Cd<sub>3</sub>MgF<sub>8</sub> (Immm, No. 71) by r2SCAN → volumetric mass density 5.042 g cm⁻³, avg. NN distance r<sub>NN</sub> 2.085 Å, cell length a 6.790 Å, b lattice parameter 7.044 Å, c-axis lattice parameter 7.071 Å, mean Mg–neighbor distance (6 nearest neighbors) 2.023 Å
NiCr2SnO6 (R3) by PBEsol+SOC → net magnetization 0.40 μ_B/atom
Ca<sub>5</sub>As<sub>4</sub> (Cmce, No. 64) by r2SCAN+rVV10 → As 4s orbital occupancy per atom 1.8, occupied As 4s band center relative to the valence band maximum -10.09 eV, As 4p orbital occupancy per atom 4.7, occupied As 4p band center relative to the valence band maximum -2.04 eV
GaTaNa<sub>10</sub>P<sub>6</sub> (P2<sub>1</sub>/c, No. 14) by r2SCAN → volumetric mass density 2.84 g cm⁻³, energy above the lowest-energy combination of other phases -5 meV per atom, cohesive energy 2.93 eV/atom
HfGeO4 (I41/amd), temperature: 300 by Boltzmann equation in r2SCAN → average κ<sub>L</sub> at 300 K (BTE, r2SCAN) 12.94 W m-1 K-1, r2SCAN BTE phonon thermal conductivity κ<sub>ph</sub> in the direction of poorest heat conduction at 300 K 12.27 W m-1 K-1, ratio of largest to smallest principal lattice thermal conductivity at 300 K from the phonon Boltzmann equation at the r²SCAN level 1.16, mean fractional phonon linewidth at T = 300 K from r²SCAN Boltzmann transport calculations 1.38 %, coherence fraction κ<sub>C</sub>/(κ<sub>P</sub> + κ<sub>C</sub>) at 300 K from r2SCAN BTE calculations 2.85 %
Cd2HgZnTe4 (P3m1) by PBEsol → lowest zone-center optical phonon frequency (negative if imaginary) 20.08 cm^-1, Tr(κ<sub>L</sub>)/3 at 300 K 2.111 W m-1 K-1, lattice thermal conductivity κ<sub>⊥</sub> (normal to c) at 300 K 2.299 W m-1 K-1, lattice thermal conductivity parallel to c (300 K) 1.738 W m-1 K-1, average lattice thermal conductivity of the isotopically pure crystal at 300 K 2.134 W m-1 K-1
lanthanum monosilicate (C2/c, No. 15), free holes by HSE06 with spin–orbit coupling → thermopower at 300 K for a doping level of 1e+18 cm⁻³ 637 μV/K, thermopower at 300 K for a doping level of 1e+19 cm⁻³ 439 μV/K, thermopower at 300 K for a doping level of 1e+20 cm⁻³ 246 μV/K, thermopower at 300 K for a doping level of 1e+21 cm⁻³ 73 μV/K
amorphous Hf<sub>0.72</sub>Al<sub>0.28</sub>O<sub>1.86</sub> by r2SCAN with HSE06's shift (remark: a learned potential made the glass) → calculated optical band gap E<sub>g</sub> from the Tauc plot 5.613 eV, refractive index at 633 nm 2.010
Ni<sub>3</sub>SrBa (P3m1, No. 156) by r2SCAN+rVV10 → absorptive part of the interband relative permittivity at 0.5 eV 65, absorptive part of the interband relative permittivity at 0.75 eV 43, absorptive part of the interband relative permittivity at 1 eV 28, absorptive part of the interband relative permittivity at 1.25 eV 18, absorptive part of the interband relative permittivity at 1.5 eV 13, absorptive part of the interband relative permittivity at 2 eV 10
Cr2OSe (P21/m) by r2SCAN → ΔE to next VB (same spin) 0.01 eV
α-elemental tin (Fd-3m, No. 227), 1 GPa by GFN1-xTB (tight binding) → cell volume per atom 33.9 Å³/atom; vs expt.: Sn (Fd-3m) at ambient pressure: volume 34.19 Å³/atom (diffraction)
barium aluminum niobate (Fm-3m, No. 225) by r2SCAN → energy above the hull (EAH) 10 meV per atom, cohesive energy 6.34 eV/atom, volumetric mass density 6.42 g cm⁻³
TlPbFCl2 (P2_1/m) by rVV10 → lowest zone-center optical phonon frequency (negative if imaginary) 22.92 cm^-1
Al<sub>2</sub>CuAu<sub>6</sub> (C2/m, No. 12), (001)-plane biaxial strain: +1.2% by PBEsol → DOS within ~0.2 eV of E<sub>F</sub> 0.277 states/eV per atom, strain energy 1.436 meV per atom, ⟨σ<sub>∥</sub>⟩ (tension positive) 1.246 GPa
Cu<sub>2</sub>La<sub>2</sub>O<sub>2</sub>TeS (P4mm, No. 99), Te vacancy (V<sub>Te</sub>) by DD-RSH-CAM → (2+/0) thermodynamic transition level above the valence band edge 0.68 eV, (2+/0) thermodynamic transition level below the conduction band edge 1.91 eV
amorphous Si–B–N (21 at.% Si, 53 at.% B and 26 at.% N, 2.115 g/cm3) by r2SCAN+rVV10 (remark: a learned potential made the glass) → p -2.9 GPa
GaMnBaF<sub>7</sub> (C2/c, No. 15), absolute temperature 300 K by r2SCAN+U → lattice thermal conductivity (k<sub>L</sub>) 0.93 W m-1 K-1, lattice thermal conductivity κ<sub>l</sub> in the absence of isotopic disorder 0.93 W m-1 K-1, κ<sub>ph</sub> with boundary scattering for 100 nm grains 0.88 W m-1 K-1, lattice thermal diffusivity 0.35 mm²/s, C<sub>V</sub>/V 2.68 MJ/(m³ K), heat-capacity-weighted relative anharmonic linewidth (% of phonon frequency) 7.5
thorium nitride iodide (P4/nmm, No. 129) by r2SCAN+rVV10 → ΔE<sub>f</sub> -2.06 eV/atom
Cs6At2Br3 (C2/m) by r2SCAN+rVV10 → energy above the hull (EAH) 62 meV per atom, volumetric mass density 3.85 g cm⁻³, E<sub>form</sub> (SOC) -1.608 eV/atom
SnGeP<sub>2</sub> (I-42d, No. 122) by r2SCAN-L → DOS within ~0.2 eV of E<sub>F</sub> 0.184 states/eV per atom
Mo<sub>3</sub>WSe<sub>8</sub> (P-6m2, No. 187), free holes by r2SCAN with spin–orbit coupling (remark: The undoped crystal's own electrons and holes change the coefficient by 10 μV/K or more up to 10¹⁸ per cm³ at 900 K, and the second set's often at heavier doping and lower temperature too. Those values hang on the gap, and on giving electrons and holes the same relaxation time. r2SCAN usually makes a gap too narrow) → thermopower at 300 K for a doping level of 1e+18 cm⁻³ 507 μV/K, thermopower at 300 K for a doping level of 1e+19 cm⁻³ 311 μV/K, thermopower at 300 K for a doping level of 1e+20 cm⁻³ 127 μV/K, thermopower at 300 K for a doping level of 1e+21 cm⁻³ 40 μV/K
Pa (I4/mmm) by r2SCAN → average QTAIM atomic volume of Pa 24.5 Å^3
CdSeO<sub>4</sub>·H<sub>2</sub>O (P2<sub>1</sub>/c, No. 14) by r2SCAN → principal EFG component V<sub>zz</sub> at the Cd site 6.47 ×10²¹ V/m², η of the EFG at Cd 0.74, principal EFG component V<sub>zz</sub> at the Se site -2.06 ×10²¹ V/m², η of the EFG at Se 0.77
HgRbSbSe<sub>3</sub> (P2<sub>1</sub>/c, No. 14), (111) facet by r2SCAN+rVV10 → surface IP 4.98 eV